Simulation summary

AlH5 (space group P2/m) / r2SCAN+rVV10 / electron effective mass along a: 0.24 mₑ / electron effective mass along the b axis: 0.33 mₑ / effective mass of electrons along the ab-plane normal: 16 mₑ
Ag8Ca3Pd (space group R3m) / DFT (r2SCAN) / average QTAIM atomic volume of Ca: 14.7 Å^3 / average QTAIM atomic volume of Pd: 25.0 Å^3 / average QTAIM atomic volume of Ag: 22.3 Å^3
CsGeO4Tl (space group P2_1/m) / DFT (r2SCAN) / hole effective mass along [010]: 1.1 mₑ / a-axis hole effective mass: 9.4 mₑ
AgI6Na (space group P-1), -0.75% biaxial strain in the (001) plane / DFT-PBEsol / effective mass of electrons: 0.77 mₑ
Mg2Tl (space group P-62m) / DFT (r2SCAN) / ⟨q_Bader⟩(Mg): 1.40 e / ⟨q_Bader⟩(Tl): -2.80 e
CdGaInO4 (space group R3m) / DFT-PBEsol / mean atomic volume: 12.7 A^3/atom
As2GeSe4 (space group R-3m) / GW (G0W0 from r2SCAN) / calculated energy gap: 0.80 eV
Zn3WN4 (space group Pmn21), C on N's site, site 4b at 0.24 0.67 0.62 / r2SCAN with HSE06 band edges (remark: further charges may be stable) / unpaired electron count at charge +1: 2 / unpaired electron count at charge 0: 1 / unpaired electron count at charge -1: 0.00
Sr2Rh2Ge (space group Fdd2) / DFT (r2SCAN) / strontium electric field gradient (Vzz): -8.91 ×10²¹ V/m² / η of the EFG at Sr: 0.75 / abs(CQ) for Sr: 65.7 MHz / highest NQR transition frequency for Sr: 10.4 MHz / rhodium electric field gradient (Vzz): -10.1 ×10²¹ V/m² / η of the EFG at Rh: 0.18
MgY/SiGe(110) Schottky contact / r2SCAN with HSE06 band edges (remark: this method failed its lab check) / Schottky barrier Φn: 0.57 eV / Schottky barrier Φp: 0.47 eV
film of SiO2(101) [P4_12_12] on rhombohedral Ga2O3(0001) / r2SCAN+rVV10 / W_sep: 2.16 J m-2 / shortest interatomic distance across the interface: 1.62 Å / interface dipole potential step ΔV: 4.04 eV
B6Ir4La3Ru4 (space group Fmmm) / DFT (r2SCAN) / mean atomic volume: 14.1 A^3/atom
Ge10Sc11 (space group I4/mmm), at 300 K / DFT (r2SCAN) (remark: metallic, and in good metals electrons carry most of the heat; the lattice part leaves out scattering by electrons, so may be too high) / a-axis lattice thermal conductivity: 2.3 W/(m·K) / κL,b: 2.3 W/(m·K) / LTC along the c-axis: 1.7 W/(m·K)
AgTaP2O6(P2O7) (space group P212121) / DFT (r2SCAN) (remark: has imaginary modes) / most negative vibrational frequency of the lattice: -23 cm^-1 / frequency of the highest phonon mode: 1340 cm^-1
Ca3O12SiTa2Zn2 (space group I4_1/acd) / a hybrid's calculation of manganese's light (HSE06 ΔSCF on r2SCAN+U's structure, scaled to measurement) / Eem(Mn²⁺): 1.99 eV
Li3Tl2I5 (space group C2/m) / r2SCAN with spin–orbit coupling / valence-band spin splitting Δv: 0.00 meV / valence-band linear Rashba/Dresselhaus spin-splitting coefficient: 0.00 eV Å / conduction-band spin splitting: 0.00 meV / spin-splitting parameter α of the conduction band: 0.00 eV Å